TaNb2CN2 (P-6m2) was studied in r2SCAN, where its basal-plane resistivity due to electron-phonon scattering at room temperature equals 14.48 μΩ·cm, its c-axis ρe-ph at room temperature equals 117.7 μΩ·cm, its λe-ph equals 0.302 and its average distance an electron travels between collisions at room temperature equals 7.353 nm.
shandite-type Sn2Ni3S2 ((0001) plane strained biaxially by +1.5%) was studied in PBEsol, where its basal-plane resistivity due to electron-phonon scattering at room temperature equals 39.64 μΩ·cm, its c-axis ρe-ph at room temperature equals 85.93 μΩ·cm, its λe-ph equals 0.411 and its average distance an electron travels between collisions at room temperature equals 5.861 nm. In the lab, unstrained Sn2Ni3S2 (R-3m) shows a resistivity of 40 μΩ cm (polycrystal, 98% dense, 300 K, Linseis LSR3-800).
Within PBEsol, B2 LuAu (Pm-3m) (-1.5% biaxial strain in the (001) plane) is found to have a basal-plane resistivity due to electron-phonon scattering at room temperature of 18.28 μΩ·cm, a c-axis ρe-ph at room temperature of 18.25 μΩ·cm, a λe-ph of 0.446 and an average distance an electron travels between collisions at room temperature of 6.460 nm.
body-centered cubic Li ((001) plane strained biaxially by -3%) was studied in r2SCAN, where its basal-plane resistivity due to electron-phonon scattering at room temperature equals 10.23 μΩ·cm, its c-axis ρe-ph at room temperature equals 9.409 μΩ·cm, its λe-ph equals 0.441 and its average distance an electron travels between collisions at room temperature equals 12.38 nm. Experimentally, unstrained Li (Im-3m) has a resistivity of 9.26 μΩ cm (293 K). Experimentally, unstrained Li (bcc, Im-3m) has a resistivity of 8.6 μΩ cm. Experimentally, unstrained Li (phase not stated) has an electron–phonon coupling constant of 0.41 (empirical, from tunnelling, Tc and specific heat).
Within PBEsol, cubic ReO3 ((001) plane strained biaxially by +1.2%) (remark: doubtful) is found to have a basal-plane resistivity due to electron-phonon scattering at room temperature of 5.634 μΩ·cm, a c-axis ρe-ph at room temperature of 5.197 μΩ·cm, a λe-ph of 0.197 and an average distance an electron travels between collisions at room temperature of 25.55 nm. In the lab, unstrained ReO3 (Pm-3m) shows a resistivity of 6.95 μΩ cm (300 K) and a resistivity of 9.2 μΩ cm (295 K).
Within PBEsol, CaRu2P2 (calcium ruthenium phosphide) (No. 139) is found to have a basal-plane resistivity due to electron-phonon scattering at room temperature of 17.73 μΩ·cm, a c-axis ρe-ph at room temperature of 12.35 μΩ·cm, a λe-ph of 0.248 and an average distance an electron travels between collisions at room temperature of 11.72 nm.
TaN (P-62m) (at 6 GPa) was studied in r2SCAN, where its basal-plane resistivity due to electron-phonon scattering at room temperature equals 10.47 μΩ·cm, its c-axis ρe-ph at room temperature equals 10.84 μΩ·cm, its λe-ph equals 0.112 and its average distance an electron travels between collisions at room temperature equals 35.85 nm. In experiments on TaN (ε, P-62m) at ambient pressure, the resistivity is 128 μΩ cm.
Within PBEsol, α-Ti (P63/mmc) is found to have a basal-plane resistivity due to electron-phonon scattering at room temperature of 51.44 μΩ·cm, a c-axis ρe-ph at room temperature of 49.48 μΩ·cm, a λe-ph of 0.630 and an average distance an electron travels between collisions at room temperature of 2.576 nm. In the lab, Ti (P63/mmc) shows a resistivity of 46.9 μΩ cm (hcp (α), single crystal, in the basal plane, 300 K), a resistivity of 48 μΩ cm (hexagonal, single crystal, along c, 298 K) and an electron–phonon coupling constant of 0.38 (empirical, from tunnelling, Tc and specific heat).
Within r2SCAN, hexagonal ReB2 is found to have a basal-plane resistivity due to electron-phonon scattering at room temperature of 12.69 μΩ·cm, a c-axis ρe-ph at room temperature of 2.981 μΩ·cm, a λe-ph of 0.230 and an average distance an electron travels between collisions at room temperature of 17.68 nm.